Tl2BiInO4 in P2/c by r²SCAN+rVV10 -> V/N 16.8 A^3/atom
HfMoCN in #156 by r²SCAN -> V/N 11.2 A^3/atom
BaZrO₃ (barium zirconium oxide) in #74 by MACE-MPA-0 (machine-learned potential) -> V/N 15.4 A^3/atom; vs lab value: BaZrO3 (Pm-3m): volume = 14.73 Å³/atom (diffraction)
AgAuI₂ (silver gold iodide) in #140 by LDA -> V/N 25.1 A^3/atom
half-Heusler ScNiSb in F-43m, +2.4% uniaxial strain along [001] by LDA -> V/N 18.0 A^3/atom
purple plague (AuAl2) in Fm-3m, +1% biaxial strain in the (001) plane by r²SCAN -> V/N 18.2 A^3/atom; vs lab value: unstrained AuAl2 (Fm-3m): volume = 18.00 Å³/atom (diffraction)
SiTe in R3m by GGA-PBE -> V/N 25.3 A^3/atom
ZnCo₂MnO₄ (zinc cobalt manganese oxide) in #6 by r²SCAN+U+rVV10 -> V/N 12.1 A^3/atom
NbS2ICl in P-1 by r²SCAN+rVV10 -> V/N 25.2 A^3/atom
PdCl₂ (palladium chloride) in #229 by GGA-PBE -> V/N 35.9 A^3/atom; vs lab value: PdCl2 (Pnnm): volume = 23.33 Å³/atom (diffraction)
beta-SrCN₂, +1.6% biaxial strain in the (0001) plane by GGA-PBEsol -> V/N 17.3 A^3/atom; vs lab value: unstrained SrCN2 (R-3m): volume = 17.12 Å³/atom (293 K, diffraction)
Be(N₃)Br in #13 by r²SCAN+rVV10 -> V/N 16.3 A^3/atom
PtTe (platinum telluride) in #194 by vdW-DF-cx -> V/N 22.2 A^3/atom; vs lab value: volume = 19.93 Å³/atom (diffraction)
Zn₃S₂Se in #119 by PET-MAD-S 1.6 (machine-learned potential) -> V/N 20.6 A^3/atom
intermetallic NaLi₂Au₄ in #139 by r²SCAN -> V/N 17.9 A^3/atom
B1 MgO, -0.5% biaxial strain in the (001) plane by vdW-DF-cx -> V/N 9.6 A^3/atom; vs lab value: unstrained MgO (Fm-3m): volume = 9.34 Å³/atom (diffraction)